crystal  space group  case  measured  method  remark  result
copper gold selenide CuAuSe4  P2_1/m  -  -  HSE06 + SOC  -  300 K conductivity-to-relaxation-time ratio (undoped) 8.2e-05 ×10¹⁸ per Ω m s; 600 K conductivity-to-relaxation-time ratio (undoped) 0.031 ×10¹⁸ per Ω m s; 900 K conductivity-to-relaxation-time ratio (undoped) 0.29 ×10¹⁸ per Ω m s
ZnMnGeO4  Pnma  -  -  r2SCAN+U  -  bulk/shear modulus ratio 2.68; longitudinal wave speed cL 6.08 km/s; transverse acoustic velocity 3.03 km/s; mean sound velocity vm 3.40 km/s; θD 446 K; κph,min 1.3 W m-1 K-1
potassium bismuth plutonium selenide K3BiPu2Se6  C2/m  -  -  r2SCAN+rVV10  -  me* (DOS) 17 mₑ; NC (300 K) 1.8e+21 per cm³; separation between the lowest conduction band and the next one of the same spin 0.00 eV; density of states effective mass of holes 20 mₑ; effective valence band density of states (300 K) 2.2e+21 per cm³; spacing between the uppermost valence band and the next one of like spin 0.00 eV
SrRhCuAs2  I-4m2  -  -  r²SCAN  -  Im ε_inter at ħω = 3 eV 9.0; Im ε_inter at ħω = 5 eV 6.9
LaSb5O12  R-3m  C substituting for O (C_O), 18h site at (0.12, 0.88, 0.13), under the most favorable growth conditions for the defect  -  r2SCAN with HSE06 band edges  -  charge-state +2 formation energy (EF at the VB maximum) 1.53 eV; charge-state +1 formation energy (EF at the VB maximum) 3.76 eV; charge-state -1 formation energy (EF at the VB maximum) 8.59 eV; charge-state -2 formation energy (EF at the VB maximum) 12.16 eV
gadolinium iridium oxide GdIr3O6  C2/m  (130)-oriented surface  -  r²SCAN  -  surface energy γ 1.44 J/m²
Y3Ru2Au  P4/mmm  -  -  r²SCAN  -  DOS at the Fermi level (SOC included) 0.51 per eV per atom
indium niobium oxide InNbO4  Pnc2  (001) biaxial strain, ε∥ = +2.4%, ε⊥ = 0  unstrained InNbO4 (P2/c): highest zone-centre phonon = 817 cm⁻¹ (powder, Raman spectroscopy)  r²SCAN  without LO-TO splitting  highest Γ-point phonon frequency 804 cm^-1
V-Ni-Ru compound V3NiRu4  I4/mmm  -  -  r²SCAN  -  V-3d N(EF) per eV per V atom 0.45; Ni-3d N(EF) per eV per Ni atom 1.89; Ru-4d N(EF) per eV per Ru atom 0.47
CsYTe3O8  R-3  -  -  LAK  -  E_form -1.87 eV/atom
Hf-Pt-Cd compound Hf2Pt9Cd  P4/mmm  -  -  r²SCAN  -  magnetization M 0.00 μB/atom
MgRu2Si  Fm-3m  -  -  r²SCAN  -  R(450 nm) 39 %; R(550 nm) 25 %; R(633 nm) 46 %; R(650 nm) 56 %
Ag2HfI6  R-3  -  -  PET-OMat-S+D3(BJ) (machine-learned potential)  -  cell volume per atom 33.9 Å^3/atom
Y6RhSe3S2  C2/m  -  -  r²SCAN  -  normalized first moment of the occupied S 3p projected density of states about EF -5.44 eV
Ta-Ru compound TaRu5  P4/mmm  -  -  PET-MAD-S 1.6 (machine-learned potential)  -  E_form 0.07 eV/atom
K2NiF4-type Ca2SiO4  I4/mmm  +2.4% uniaxial strain along [110], other dimensions held  -  PBEsol  without LO-TO splitting  highest Γ-point phonon frequency 703 cm^-1